## SrFeO<sub>3</sub> (C2/m, No. 12)
r²SCAN+U results
net magnetic moment: 0.00 μB/atom
measured: SrFeO3 (Pm-3m): saturation moment per atom 0.7 μB (in a saturating field, 4 K, pulsed-field magnetization along [111])

## TlPuWO<sub>6</sub> (Imma, No. 74)
r²SCAN+U results
net magnetic moment: 0.33 μB/atom

## Mo7Co (Im-3m)
HSE06 results
net magnetic moment: 0.38 μB/atom

## Co<sub>4</sub>Cu<sub>3</sub> (I4/mmm, No. 139), uniaxial [100] strain of -1%
r2SCAN results
net magnetic moment: 0.99 μB/atom

## CaV<sub>4</sub>O<sub>9</sub> (P4/n, No. 85)
r²SCAN+U results
net magnetic moment: 0.00 μB/atom

## Tb<sub>5</sub>ZrN<sub>6</sub> (P6<sub>3</sub>/mmc, No. 194)
r2SCAN results
remark: 4f moments left out; the magnetic order is undecided
net magnetic moment: 0.00 μB/atom

## InNpO<sub>4</sub> (Cmmm, No. 65)
r2SCAN results
net magnetic moment: 0.00 μB/atom

## Na<sub>2</sub>PuCl<sub>5</sub> (Cmcm, No. 63)
r²SCAN+U results
net magnetic moment: 0.62 μB/atom

## kesterite Cu<sub>2</sub>MnSnS<sub>4</sub>, keeping the Cu<sub>2</sub>MgSnS<sub>4</sub> lattice
optB86b-vdW results
net magnetic moment: 0.62 μB/atom
measured: unstrained Cu2MnSnS4 (I-42m): saturation moment per atom 0.5875 μB (in a saturating field, 1.4 K, vibrating-sample magnetometry)

## PdZrF<sub>6</sub> (R-3, No. 148)
r2SCAN results
net magnetic moment: 0.00 μB/atom

## BaTa<sub>2</sub>F<sub>11</sub> (Ibam, No. 72)
r2SCAN results
net magnetic moment: 0.07 μB/atom

## V4Fe5Al (P4/mmm), (101) surface, 11.1 Å film
r2SCAN results
remark: doubtful
net magnetic moment: 0.61 μB/atom

## Sr<sub>4</sub>FeNbO<sub>8</sub> (Cmmm, No. 65)
r²SCAN+U results
net magnetic moment: 0.00 μB/atom

## Ta5Ge3B (P63/mcm)
r²SCAN+rVV10 results
net magnetic moment: 0.00 μB/atom

## Zr<sub>5</sub>Fe<sub>2</sub>Au (I4/mcm, No. 140)
r2SCAN results
net magnetic moment: 0.00 μB/atom

## NaMnCl3 (R-3)
LMBJ results
net magnetic moment: 1.00 μB/atom